Computed values

TaAsO5 (P4/nmm) was studied in DFT (PBEsol), where its single-crystal elastic constant C44 equals 52.39 GPa, its highest Γ-point phonon frequency of the simulation cell equals 984.6 1/cm, its polycrystalline Poisson's ratio ν (Hill average) equals 0.296, its polycrystalline P-wave velocity equals 6.003 km s⁻¹, its aggregate shear-wave velocity V_S equals 3.232 km s⁻¹ and its Debye characteristic temperature from elastic data equals 459.6 K.
Within GFN1-xTB (tight binding), hcp metallic silver is found to have a V/N of 18.9 Å3/atom. In the lab, Ag (P63/mmc) shows a volume of 17.81 Å³/atom (diffraction).
Within r2SCAN+rVV10, La6Bi2AsSe3 (C2/m) is found to have a principal EFG component V_zz at the Bi site of 2.81 ×10²¹ V/m², an EFG asymmetry (Bi) of 0.33, a magnitude of e²qQ/h at the Bi site of 28.7 MHz, a highest nuclear quadrupole resonance frequency of bismuth of 4.74 MHz, a principal EFG component V_zz at the As site of 1.33 ×10²¹ V/m² and an EFG asymmetry (As) of 0.25.
orthorhombic BiZn5La6 (Cmmm) was studied in DFT (r2SCAN), where its lanthanum 5d occupation number per atom equals 2.6, its normalized first moment of the occupied La 5d projected density of states about E_F equals -1.56 eV, its lanthanum 4f occupation number per atom equals 0.2, its normalized first moment of the occupied La 4f projected density of states about E_F equals -1.02 eV, its zinc 3d occupation number per atom equals 9.9 and its normalized first moment of the occupied Zn 3d projected density of states about E_F equals -7.09 eV.
Within r2SCAN+rVV10, TlBiI4 (C2/c) is found to have a V/N of 44.2 Å3/atom.
Within r2SCAN+rVV10, trigonal CaMg2Bi2(0001) on a hexagonal CdS(0001)A substrate is found to have a work of separation of 0.86 J/m² and a minimum atom–atom distance between film and substrate of 2.41 Å.
Within DFT (r2SCAN), kononovite (NaMgSO4F) is found to have a principal EFG component V_zz at the F site of 4.31 ×10²¹ V/m² and an EFG asymmetry (F) of 0.57.
Within r2SCAN+rVV10, hexagonal Ti2GaC(0001) on a hexagonal MgTe(11-20) substrate (remark: this method failed a lab check: work of separation) is found to have a work of separation of 1.84 J/m².